First-principles data

crystal, symmetry, case, method, result, observed
LiLu2RuO6, P21/c, -1.6% uniaxial strain along [010], HSE06, a 5.212 Å; unit-cell edge length b 5.481 Å; c-axis length 9.142 Å; theoretical density 8.408 g cm⁻³; nearest-neighbor distance averaged over all atoms 1.994 Å; minimum first-shell distance around Lu 2.182 Å, -
high-temperature cubic SnNi3, -, at 16 GPa, r²SCAN, a 5.728 Å; theoretical density 10.42 g cm⁻³; nearest-neighbor distance averaged over all atoms 2.480 Å; minimum first-shell distance around Ni 2.480 Å; longest Ni bond length in the first coordination shell 2.480 Å; change in cell volume -7.032 %, SnNi3 (Fm-3m) at ambient pressure: a = 5.98 Å (diffraction)
Sn3CuAgAu7, Imm2, +1.2% uniaxial strain along [010], r²SCAN, a 4.194 Å; unit-cell edge length b 4.287 Å; c-axis length 24.71 Å; theoretical density 14.25 g cm⁻³; nearest-neighbor distance averaged over all atoms 2.909 Å; minimum first-shell distance around Cu 2.818 Å, -
Eu3S4, I-43d, -, rev-vdW-DF2, a 8.503 Å, a = 8.534 Å (Th3P4 type)